DFT results

ScAgTe2 (P-421m) / PBEsol / entropy at 298.15 K: 171.24 J/(mol K)
AgAl8 (I4/mmm) / r2SCAN / energy above hull: 35 meV/atom / cohesive energy: 3.49 eV/atom / states at Fermi level: 0.32 per eV per atom / unenhanced Sommerfeld coefficient: 6.84 mJ/(mol K²) / density: 3.70 g/cm³
Yb3Rh3Ga8 (Immm) / r2SCAN / energy above hull: 42 meV/atom / cohesive energy: 3.92 eV/atom / states at Fermi level: 0.71 per eV per atom / unenhanced Sommerfeld coefficient: 23.5 mJ/(mol K²) / density: 9.25 g/cm³ / formation energy with spin-orbit coupling: -0.710 eV/atom
Ti8Sn2C3N3 (P-3m1) / r2SCAN / energy above hull: 39 meV/atom / cohesive energy: 6.30 eV/atom / states at Fermi level: 0.34 per eV per atom / unenhanced Sommerfeld coefficient: 13.0 mJ/(mol K²) / density: 5.98 g/cm³ / formation energy with spin-orbit coupling: -1.227 eV/atom
CeTe (cerium monotelluride) (Fm-3m) / r²SCAN+rVV10 / energy above hull: 0.0 meV/atom / cohesive energy: 5.11 eV/atom / states at Fermi level: 1.01 per eV per atom / unenhanced Sommerfeld coefficient: 4.76 mJ/(mol K²) / density: 6.76 g/cm³ / formation energy with spin-orbit coupling: -1.635 eV/atom; vs experiment: formation enthalpy -72 kcal/mol (298 K)
Cs3(NH3)4F3 (I-43d) / r2SCAN / isochoric heat capacity (50 K): 106 J/(mol K) / isochoric heat capacity (100 K): 185 J/(mol K) / isochoric heat capacity (200 K): 257 J/(mol K) / isochoric heat capacity (298 K): 297 J/(mol K) / isochoric heat capacity (600 K): 370 J/(mol K) / isochoric heat capacity (1000 K): 429 J/(mol K)
Ti2NbCu2Zn5 (P4/mbm) / r2SCAN / energy above hull: 86 meV/atom / cohesive energy: 3.24 eV/atom / states at Fermi level: 0.45 per eV per atom / unenhanced Sommerfeld coefficient: 10.5 mJ/(mol K²) / density: 7.42 g/cm³
V2S (P4/nmm), free-standing 2D crystal, 1L / PBEsol+DMFT / electronic heat capacity coefficient γ: 7.983 mJ/(mol K²)
Cs2Au2VTe4 (C222) / r²SCAN+rVV10 / energy above hull: 69 meV/atom / cohesive energy: 3.32 eV/atom / states at Fermi level: 0.30 per eV per atom / unenhanced Sommerfeld coefficient: 6.39 mJ/(mol K²) / density: 6.62 g/cm³ / formation energy with spin-orbit coupling: -0.634 eV/atom
Cs5Eu2F13 (C2/m) / r2SCAN / energy above hull: 10 meV/atom / cohesive energy: 4.06 eV/atom / states at Fermi level: 0.49 per eV per atom / unenhanced Sommerfeld coefficient: 23.2 mJ/(mol K²) / density: 4.40 g/cm³
MgRePd6 (I4mm) / PBEsol+DMFT / electronic heat capacity coefficient γ: 14.304 mJ/(mol K²)
V6RhSi (Pm-3) / r2SCAN / lowest optical phonon at the zone centre (negative if imaginary): 167.3 cm⁻¹ / mean linear thermal expansion coefficient at 300 K: 7.087 10⁻⁶/K / mean Grüneisen parameter at 300 K: 1.591 / heat capacity at constant pressure at 300 K: 187.52 J/(mol K) / entropy at 298.15 K: 205.44 J/(mol K)
KFe4Sb12 (Im-3), double counting: fixed, bands: r2scan, kelvin: 600 / r²SCAN+DMFT at 600 K with a fixed double counting / magnetic ions' share of the states at the poorer edge of the gap by DMFT, taken as 0 if there is no gap or a wide band sets it: 0.00 % / electronic heat capacity coefficient by DMFT: 105 mJ/(mol K²)
CaInI4 (C2/m) / r²SCAN+rVV10 / energy above hull: 63 meV/atom / cohesive energy: 2.93 eV/atom / states at Fermi level: 0.55 per eV per atom / unenhanced Sommerfeld coefficient: 7.80 mJ/(mol K²) / density: 4.70 g/cm³ / formation energy with spin-orbit coupling: -1.141 eV/atom
CoNiAgIr (Pmm2), on the lattice of CoNiAgCu / PBEsol+DMFT / electronic heat capacity coefficient γ: 48.56 mJ/(mol K²)
rock-salt ScS (Fm-3m) / PBEsol with the coupling to phonons / Sommerfeld coefficient γ: 4.05 mJ/(mol K²); vs experiment: Sommerfeld coefficient 5.16 mJ/(mol K²) (below 9 K, from the specific heat, on a polycrystal)
Fe2Co3 (R-3m) / r2SCAN / energy above hull: 28 meV/atom / cohesive energy: 4.85 eV/atom / states at Fermi level: 0.50 per eV per atom / unenhanced Sommerfeld coefficient: 5.95 mJ/(mol K²) / density: 8.47 g/cm³
ZrNbRe2 (P4/mmm), strained +3.38% in shear between [100] and [001] / PBEsol+DMFT / electronic heat capacity coefficient γ: 5.548 mJ/(mol K²)
CrTeS4 (P2/m) / r²SCAN+rVV10 / vibrational entropy (50 K): 12.6 J/(mol K) / vibrational entropy (100 K): 45.0 J/(mol K) / vibrational entropy (200 K): 112.8 J/(mol K) / vibrational entropy (298 K): 163.8 J/(mol K) / vibrational entropy (600 K): 262.8 J/(mol K) / vibrational entropy (1000 K): 338.4 J/(mol K)
Fe2Sb3 (R-3c), +1.5% biaxial strain in the (0001) plane / PBEsol+DMFT / electronic heat capacity coefficient γ: 17.415 mJ/(mol K²)
TiVO4 (Cm) / r²SCAN+U / vibrational entropy (50 K): 3.0 J/(mol K) / vibrational entropy (100 K): 17.4 J/(mol K) / vibrational entropy (200 K): 58.2 J/(mol K) / vibrational entropy (298 K): 96.6 J/(mol K) / vibrational entropy (600 K): 184.2 J/(mol K) / vibrational entropy (1000 K): 256.2 J/(mol K)
FeSi (Pm-3m), at 9 GPa / r2SCAN / mean linear thermal expansion coefficient at 300 K: 6.953 10⁻⁶/K / mean Grüneisen parameter at 300 K: 1.903 / heat capacity at constant pressure at 300 K: 41.02 J/(mol K) / entropy at 298.15 K: 34.32 J/(mol K); vs experiment: FeSi (P213) at ambient pressure: linear thermal expansion coefficient 12.7 10⁻⁶/K (293 to 1343 K), heat capacity 11.4 cal/(mol K) (298 K), standard entropy 44.7 J/(mol K) (298 K)
Zr3Fe2Si3 (Cmcm) / r2SCAN / energy above hull: 27 meV/atom / cohesive energy: 5.80 eV/atom / states at Fermi level: 0.41 per eV per atom / unenhanced Sommerfeld coefficient: 7.76 mJ/(mol K²) / density: 6.10 g/cm³
MnFeAs (P-62m) / r2SCAN / energy above hull: 91 meV/atom / cohesive energy: 3.79 eV/atom / states at Fermi level: 0.40 per eV per atom / unenhanced Sommerfeld coefficient: 2.79 mJ/(mol K²) / density: 7.26 g/cm³
Zn5Ga2Al (Pbam) / r2SCAN / energy above hull: 63 meV/atom / cohesive energy: 2.02 eV/atom / states at Fermi level: 0.28 per eV per atom / unenhanced Sommerfeld coefficient: 5.28 mJ/(mol K²) / density: 6.71 g/cm³
YFeSi (P-62m) / r2SCAN / energy above hull: 95 meV/atom / cohesive energy: 4.99 eV/atom / states at Fermi level: 0.22 per eV per atom / unenhanced Sommerfeld coefficient: 1.56 mJ/(mol K²) / density: 5.23 g/cm³
Li2Eu5O8 (C2/m) / r2SCAN / energy above hull: 14 meV/atom / cohesive energy: 5.36 eV/atom / states at Fermi level: 0.97 per eV per atom / unenhanced Sommerfeld coefficient: 34.2 mJ/(mol K²) / density: 7.59 g/cm³
ordered CaRhGe0.5Si0.5 (P4mm) / r2SCAN / energy above hull: 48 meV/atom / cohesive energy: 4.79 eV/atom / states at Fermi level: 0.46 per eV per atom / unenhanced Sommerfeld coefficient: 3.30 mJ/(mol K²) / density: 5.39 g/cm³
BaBi2Sb (P4/mmm) / r²SCAN+rVV10 / energy above hull: 102 meV/atom / cohesive energy: 3.08 eV/atom / states at Fermi level: 0.50 per eV per atom / unenhanced Sommerfeld coefficient: 4.72 mJ/(mol K²) / density: 8.68 g/cm³ / formation energy with spin-orbit coupling: -0.572 eV/atom
Mn5Si (P-62m) / PBEsol+DMFT / electronic heat capacity coefficient γ: 26.016 mJ/(mol K²)
YVNi (P-4m2), double counting: fixed, bands: pbesol, kelvin: 600 / PBEsol+DMFT at 600 K with a fixed double counting / magnetic ions' share of the states at the poorer edge of the gap by DMFT, taken as 0 if there is no gap or a wide band sets it: 0.00 % / electronic heat capacity coefficient by DMFT: 14.7 mJ/(mol K²)
BaCoV2O8 (P-3) / r²SCAN+U / isochoric heat capacity (50 K): 40 J/(mol K) / isochoric heat capacity (100 K): 95 J/(mol K) / isochoric heat capacity (200 K): 174 J/(mol K) / isochoric heat capacity (298 K): 218 J/(mol K) / isochoric heat capacity (600 K): 271 J/(mol K) / isochoric heat capacity (1000 K): 288 J/(mol K)